According to DFT-r2SCAN, Au9 Bi1 Ca2 (R$\bar{3}$m) has a 450 nm reflectance of 57 %, a 550 nm reflectance of 57 %, a 633 nm reflectance of 62 % and a 650 nm reflectance of 63 %.
According to r2SCAN+rVV10, Cl4 Ir1 K1 (C2/c) has an energy above the convex hull of 64 meV per atom, a cohesive energy (E$_{coh}$) of 3.53 eV atom⁻¹, a ρ of 3.60 g/cc and an E$_{form}$ (SOC) of -1.239 eV atom⁻¹.
According to DFT-PBEsol, La5PAs4 (Immm) has a N(E) within ~0.2 eV of E$_{F}$ of 0.118 states/eV per atom.
At the DFT-r2SCAN level, TaZnAl (Amm2) shows a smallest principal value of the plasma frequency tensor of 2.55 eV, a max. eigenvalue of the ω$_{p}$ tensor of 3.23 eV, an ω$_{p}$ (E ∥ a) of 3.23 eV, a Drude plasma frequency for E ∥ b of 2.55 eV, a ħω_p,c of 2.63 eV and an rms electron velocity at the Fermi level of 5.03 10⁵ m/s.
At the r2SCAN+rVV10 level, C20H17N3 (P21) shows an energy above the convex hull of 197 meV per atom, a cohesive energy (E$_{coh}$) of 5.18 eV atom⁻¹ and a ρ of 1.41 g/cc.
According to DFT-r2SCAN, Au6 In2 Si1 (R$\bar{3}$m) has an average partial charge on gold by Bader partitioning of -0.43 e, an average partial charge on indium by Bader partitioning of 0.79 e and an average partial charge on silicon by Bader partitioning of 1.01 e.
At the r2SCAN+rVV10 level, Al1 Cl6 Rb3 (P2$_{1}$/c) shows an E$_{form}$ of -2.1 eV atom⁻¹.
At the r2SCAN+rVV10 level, C20 F28 Mg1 N2 (P$\bar{1}$) shows an energy above the convex hull of 309 meV per atom, a cohesive energy (E$_{coh}$) of 4.95 eV atom⁻¹ and a ρ of 2.39 g/cc.
According to DFT-r2SCAN, Ag5 Cu1 (C2/m) has an EFG tensor eigenvalue V$_{zz}$ for Cu of -0.39 ×10²¹ V/m², an EFG asymmetry parameter η at the Cu site of 0.36, an absolute value of the nuclear quadrupole coupling constant of copper of 2.10 MHz and a highest Cu NQR frequency of 1.07 MHz.
At the DFT-r2SCAN level, the (10$\bar{1}$1) facet of C14 ErMg$_{2}$ (top layer a half-occupied layer of Mg, then 2 Mg) shows a workfunction of 3.5 eV.
At the r2SCAN+U level, Fe3 Li2 O8 Pt1 (R$\bar{3}$m) shows an electronic density of states N(E$_{F}$) with SO coupling of 0.20 per eV per atom.
According to DFT-r2SCAN, F8 Li2 Np1 Sc1 (C2) has a splitting between the top valence band and the next same-spin band of 0.01 eV.
At the r2SCAN + spin-orbit coupling level, AgBSe2 (P-1) (remark: The undoped crystal's own electrons and holes change the coefficient by 10 μV/K or more up to 10¹⁸ per cm³ at 900 K, and the second set's often at heavier doping and lower temperature too. Those values hang on the gap, and on giving electrons and holes the same relaxation time. r2SCAN usually makes a gap too narrow. HSE06 gives these bands a gap of 1.67 eV) shows a thermopower S (undoped, best-conducting direction, 600 K) of -582 μV/K, a thermopower S (undoped, best-conducting direction, 900 K) of -452 μV/K, an intrinsic Seebeck coefficient along the second most conductive axis at 900 K of 200 μV/K, an intrinsic Seebeck coefficient along the least conductive principal axis at 600 K of -122 μV/K and an intrinsic Seebeck coefficient along the least conductive principal axis at 900 K of -61 μV/K.
At the r2SCAN shifted to the HSE06 gap level, BaAlSiH (P3m1) shows a long-wavelength refractive index of 3.40, an electronic dielectric constant of 11.6, a real part of the complex refractive index at 589 nm of 4.20, a Δn (long-wavelength limit) of 0.291, a Δn at 589 nm of 0.739 and an E$_{onset}$ (direct absorption, α = 1/μm) of 1.64 eV.
According to r2SCAN + spin-orbit coupling, Ba1 Cr1 F1 Se2 (P2$_{1}$/m) has an orbital magnetic moment of chromium with spins along the b axis of -0.007 μB.
According to DFT-r2SCAN, Al1 Li4 O8 Rh3 (R$\bar{3}$m) has an electron eff. mass (ab plane) of 0.96 m₀ and a m$_{e}$* along c of 2.4 m₀.
At the DFT-r2SCAN level, Ga3 Pd4 Si1 Sr2 (P$\bar{4}$m2) shows a Sr-4d N(E$_{F}$) per eV per Sr atom of 0.42, a Pd-4d N(E$_{F}$) per eV per Pd atom of 0.24, a Ga-4s N(E$_{F}$) per eV per Ga atom of 0.075, a Ga-4p N(E$_{F}$) per eV per Ga atom of 0.51 and a Si-3p N(E$_{F}$) per eV per Si atom of 0.60.
At the r2SCAN+rVV10 level, ordered Mg$_{0.5}$Cd$_{0.5}$SnAs$_{2}$ (I$\bar{4}$) (at a temperature of 600 K) shows a phonon thermal conductivity along the a axis of 3.4 W/(m K), a lattice contribution to the b-axis thermal conductivity of 3.4 W/(m K) and a lattice thermal conductivity along the c axis of 3.2 W/(m K).
At the DFT-HSE06 level, Mn5Si2Al (I4/mmm) (remark: doubtful: it relaxed to a cell whose proportions differ from the given one's by over 8%) shows a volume per atom of 15 Å^3/atom.
At the revTPSS level, Fe3 Y1 (R$\bar{3}$m) shows a local spin moment on Y of 0.27 μB and a local spin moment on Fe of 2.22 μB. In experiments on it, the ordered moment is 1.77 μB (polycrystal, for Fe, 2 K, mean over Fe sites).
According to DFT-HSE06, Ag1 Al2 Li1 Se4 (I$\bar{4}$) has a wavenumber of the lowest-lying optical phonon at the Brillouin zone centre (negative if imaginary) of 50.74 1/cm.
At the r2SCAN+rVV10 level, In3 Pa1 Pb2 Te6 (C2/m) shows a hole effective mass along a direction 7° from [101] of 0.56 m₀, a hole effective mass along b of 0.99 m₀ and a hole effective mass along a direction 9° from [10$\bar{1}$] of 1.2 m₀.
According to r2SCAN + spin-orbit coupling, Ag1 Nb1 O7 Se2 (Cmcm) (remark: The holes are so heavy that they may hop rather than move in bands, which the calculation assumes) has a Seebeck coefficient S$_{a}$ of the undoped material at 900 K of -572 μV/K, an undoped b-axis Seebeck coefficient at 900 K of 274 μV/K and an intrinsic c-axis thermopower at 900 K of -976 μV/K.
At the r2SCAN + spin-orbit coupling level, p-type transport in P1 Se4 Y1 (P$\bar{1}$) shows a thermopower S with 1e+18 carriers/cm³ at room temperature of 634 μV/K, a thermopower S with 1e+19 carriers/cm³ at room temperature of 437 μV/K, a thermopower S with 1e+20 carriers/cm³ at room temperature of 245 μV/K and a thermopower S with 1e+21 carriers/cm³ at room temperature of 75 μV/K.
According to r2SCAN+U, MnWF6 (R-3) (remark: without LO-TO splitting) has a top zone-centre optical mode of 635 1/cm.
At the DFT-r2SCAN level, weberite-type Gd$_{3}$NbO$_{7}$ (Cmcm) shows a bandgap pressure coefficient α$_{P}$ of -9.7 meV/GPa, a computed derivative of the band gap with respect to ln V of 1.38 eV, a computed direct band gap deformation potential ∂E$_{g}$,dir/∂ln V of 2.23 eV, a normalized volume derivative of the magnetic moment, (V/M)(dM/dV) of 0.02 and a modulus of hydrostatic compression of 142 GPa.
According to DFT-r2SCAN, LaAuO3 (Pbcm) has an average on-site harmonic force constant for lanthanum of 164 N/m, an average on-site harmonic force constant for gold of 473 N/m and an average on-site harmonic force constant for oxygen of 188 N/m.
According to DFT-r2SCAN, the (001) facet of ordered NiGe$_{0.5}$Si$_{0.5}$ (P2$_{1}$/m) (slab thickness = 5.7 Å) has a workfunction of 4.4 eV.
At the DD-r2SCANH level, C1 O1 Se1 (R3m) shows a computed band-gap energy of 7.4 eV.
At the DFT-r2SCAN level, BiP3O9 (P21/c) shows a ⟨V$_{Bader}$⟩(Bi) of 17.1 Å³, a ⟨V$_{Bader}$⟩(P) of 2.9 Å³ and a ⟨V$_{Bader}$⟩(O) of 16.1 Å³.
At the DFT-PBEsol level, Cd3HgSTe3 (P3m1) (-1% uniaxial strain along [11-20]) shows a wavenumber of the lowest-lying optical phonon at the Brillouin zone centre (negative if imaginary) of 19.58 1/cm.
At the r2SCAN+rVV10 level, Cs2Ag2US4 (C2/m) shows a net magnetization of 0.2 μB per atom.